Calculated properties

[r2SCAN+rVV10] TlF (thallium(I) fluoride) (No. 57): average volume per atom = 20.4 Å3/atom; vs experiment: volume 21.68 Å³/atom (diffraction)
[r2SCAN+rVV10] CdZnSe2 (cadmium zinc selenide) (No. 31): average volume per atom = 25.2 Å3/atom
[DFT (r2SCAN)] Nb3CSe3 (P21/m): average volume per atom = 18.0 Å3/atom
[DFT (r2SCAN)] Be4ZnSe5 (I-4m2): average volume per atom = 18.3 Å3/atom
[r2SCAN+rVV10] TiVSe4 (titanium vanadium selenide) (No. 10): average volume per atom = 21.2 Å3/atom
[r2SCAN+rVV10] AgPS3 (No. 136): average volume per atom = 23.3 Å3/atom; vs experiment: AgPS3 (C2/m): volume 21.13 Å³/atom (diffraction)
[DFT (r2SCAN)] CsW3Br3Cl4 (No. 146): average volume per atom = 31.3 Å3/atom; vs experiment: CsW3Br3Cl4 (P31c): volume 29.44 Å³/atom (diffraction)
[rVV10] La5Si3 (lanthanum silicide) (No. 140): average volume per atom = 28.5 Å3/atom; vs experiment: volume 28.05 Å³/atom (diffraction)
[DFT (r2SCAN)] Li2Sn3(P2O7)2 (P-1): average volume per atom = 14.0 Å3/atom
[PET-OMAD-S (machine-learned potential)] Mo-Pd compound MoPd2 (No. 139): average volume per atom = 14.8 Å3/atom
[DFT (r2SCAN)] Li2OsO4 (P-1): average volume per atom = 10.5 Å3/atom
[MACE-MPA-0 (machine-learned potential)] TlScF6 (R-3) (remark: doubtful): average volume per atom = 18.9 Å3/atom